Calculated properties

GaAs (dopant: Zn, doping density: 10^19.4/cm³, growth: 1000 °C at anion share 0.5) by HSE (33% exact exchange) defect and phase energies in mass action → base-10 logarithm of the equilibrium solubility in cm⁻³ 20.24, thermodynamic supersaturation -0.448 eV
CaPd2AuGe (P4/nmm) by r2SCAN meta-GGA → bulk modulus B 104 GPa
rhombohedral CaMgBr₄ (R3̄m, No. 166) by r²SCAN+rVV10 → mean atomic volume 29.2 Å³ per atom
tetragonal GaAl₂P₃ (I4̄m2, No. 119) by PBEsol+D3(BJ) → mean atomic volume 20.1 Å³ per atom
Sc4SN3 (Pm-3m) by PET-OMAD-S (machine-learned potential) → mean atomic volume 12.6 Å³ per atom
NaMn4AsSe3 (P1) by r²SCAN+rVV10 → density 4.17 g/cc, decomposition energy ΔEd (compound minus competing phases) 59 meV atom⁻¹, cohesive energy Ec 3.70 eV per atom
tetragonal Hf₂Pd (I4/mmm, No. 139), (001) in-plane biaxial strain of -0.5% by r2SCAN meta-GGA → frequency of the lowest Γ-point optical mode (negative values denote imaginary frequencies) 112.4 1/cm
orthorhombic BN (Fmm2, No. 42), (010) in-plane biaxial strain of +3% by rev-vdW-DF2 → Voigt–Reuss–Hill shear modulus 94.29 GPa, Young's modulus (Voigt–Reuss–Hill average) 216.7 GPa, strain energy 49.66 meV atom⁻¹, half-trace of the in-plane stress tensor (compression negative) 27.63 GPa, VRH Poisson's ratio 0.149; vs experiment: unstrained BN (cubic, F-43m): shear modulus 405 GPa (polycrystal, 298 K, binderless sintered, grain size 2-12 um), Poisson's ratio 0.12; unstrained BN (α, P63/mmc): Young's modulus 33.73 GPa (ceramic, 298 K, hot-pressed, perpendicular to pressing direction)
Rb2EuCuCl6 (I4/mmm) by r²SCAN+rVV10 → enthalpy of formation -2.05 eV per atom
hexagonal YGa₂ (P6/mmm, No. 191), +3.6% (0001) biaxial strain, out-of-plane dimension fixed by AM05 → electronic density of states near the Fermi level (within about 0.2 eV) 0.523 states/eV per atom, mean magnitude of the group velocity on the Fermi surface 5.601 10⁵ m/s, strain energy 34.16 meV atom⁻¹, half-trace of the in-plane stress tensor (compression negative) 6.905 GPa
monoclinic K₃TaMn₂P₄ (Cm, No. 8) by a study of an altermagnet's splitting in HSE06 (with r²SCAN+rVV10's k-mesh correction) → HSE06-calculated average altermagnetic (AM) splitting of opposite-spin bands 0.392 eV
rhombohedral NaNCO (R3m, No. 160), (0001) in-plane biaxial strain of -1% by GGA-PBEsol → directionally averaged hole effective mass (harmonic mean) 2.406 m_e, C11 37.18 GPa, C12 14.52 GPa, C13 21.82 GPa, C33 96.57 GPa
delafossite SmCuO₂ by HSE06 hybrid DFT (remark: 4f levels left out) → calculated direct gap Eg^dir 3.93 eV
monoclinic GeSiO₄ (Cc, No. 9), cell parameters taken from SnSiO₄ by B3LYP → calculated bandgap energy 6.40 eV
tetragonal BaSrZr₂O₆ (P4/mmm, No. 123), pressure: 6 GPa by GGA-PBE → me* 0.49 m_e
GaP, (001) in-plane biaxial strain of -0.8% by GGA-PBE (remark: doubtful) → me* 0.31 m_e; vs experiment: GaP (F-43m): electron mass 0.25 m_e (n-type, cyclotron mass, B along [100], pulsed-field cyclotron resonance)
rhombohedral LiMgN (R3̄m, No. 166) by HSE06 hybrid DFT → calculated bandgap energy 2.73 eV; vs experiment: LiMgN (alloy, Fm-3m): band gap 3.2 eV (photoacoustic spectroscopy)
cubic AuBr (Fm3̄m, No. 225) by GGA-PBE → mean atomic volume 24.1 Å³ per atom; vs experiment: AuBr (I41/amd): volume 27.85 Å³/atom (diffraction)
rhombohedral KBiO₂ (R3̄m, No. 166) by r²SCAN+rVV10 → enthalpy of formation -1.43 eV per atom
MgGa (Pm-3m) by a learned potential, which relaxed it where DFT didn't → MLIP-relaxed volume 19.06 Å³ per atom, MLIP formation energy of the MLIP-relaxed structure -0.108 eV per atom, energy above the convex hull after relaxation with a machine-learned potential alone 36 meV atom⁻¹
alpha-AlF3 (R-3c), at 10 GPa by GGA-PBEsol → frequency of the lowest Γ-point optical mode (negative values denote imaginary frequencies) 207.2 1/cm, average lattice thermal conductivity at 300 K 26.81 W m-1 K-1, κph(300 K) perpendicular to the c axis 22.43 W m-1 K-1, lattice contribution to the c-axis thermal conductivity at 300 K 35.58 W m-1 K-1, average lattice thermal conductivity of the isotopically pure crystal at 300 K 26.81 W m-1 K-1; vs experiment: AlF3 (phase not stated): thermal conductivity 0.31 W/(m K) (cross-plane, 0.194-0.544 um film on sapphire)
Pd₂TeSeS₂, two-dimensional crystal, +1% equibiaxial in-plane strain by PET-OMat-S (machine-learned potential) → strain energy 1.902 meV atom⁻¹, mean in-plane stress (σxx + σyy)/2 (negative in compression) 0.547 N/m
Bi₅SbTe₃Se₆, two-dimensional crystal by PET-OMat-S (machine-learned potential) → mixing energy relative to isostructural Bi₅SbTe₉ and Bi₅SbSe₉ sheets 16.20 meV atom⁻¹
orthorhombic KCaH₃ (Pnma, No. 62) by HSE06 hybrid DFT → calculated bandgap energy 4.53 eV